[r2SCAN + spin-orbit coupling] ZnZr(SO4)3 (R3c): valence-band spin splitting Δ_v = 0.00 meV, spin-splitting energy ΔE (CB) = 1 meV
[DFT (r2SCAN)] Ag6ZnGa2 (C2/m): ε′(633 nm) = -19, dielectric loss factor ε″ at 633 nm wavelength = 13
[r2SCAN shifted to the HSE06 gap] Li3Zn2SbO6 (C2/m): long-wavelength refractive index = 1.85, optical dielectric constant = 3.41, refractive index n (λ = 589 nm) = 1.87, double refraction at long wavelengths = 0.045, birefringence at 589 nm = 0.048, Abbe number = 48
[DFT (r2SCAN)] NbAuZn2 (P4/mmm): 4d orbital population per Nb atom (occupied states) = 4.8, centroid of the occupied Nb 4d PDOS (E_F = 0) = -2.02 eV, 5d orbital population per Au atom (occupied states) = 9.8, centroid of the occupied Au 5d PDOS (E_F = 0) = -5.07 eV, 3d orbital population per Zn atom (occupied states) = 10, centroid of the occupied Zn 3d PDOS (E_F = 0) = -7.57 eV
[DFT (r2SCAN)] Y2Mg3Pd2 (C2/m): V_zz at the Y nucleus = 1.77 ×10²¹ V/m², (V_xx − V_yy)/V_zz at the Y site = 0.34, V_zz at the Pd nucleus = -8.71 ×10²¹ V/m², (V_xx − V_yy)/V_zz at the Pd site = 0.49, size of the Pd NMR quadrupolar coupling C_Q = 139 MHz, highest Pd NQR frequency = 40.0 MHz
[hybrid DFT (HSE06)] Ti2ZnN MAX phase, P replacing N, 1 in 8: electronic DOS in a window of about ±0.4 eV centered on the Fermi energy = 0.370 states/eV per atom
[HISS] PbSnTe2 (R3m), +2.4% uniaxial strain along [1-100] (remark: without LO-TO splitting): highest phonon wavenumber at q = 0 (without LO–TO splitting) = 143 cm-1 [expt.: unstrained Pb0.5Sn0.5Te (alloy, cubic rocksalt, Fm-3m): highest zone-centre phonon 41.13 cm⁻¹ (300 K, inelastic neutron scattering)]
[DFT (r2SCAN)] Sb2O5 (Cmmm): average Bader volume per Sb atom = 8.9 Å3, average Bader volume per O atom = 14.9 Å3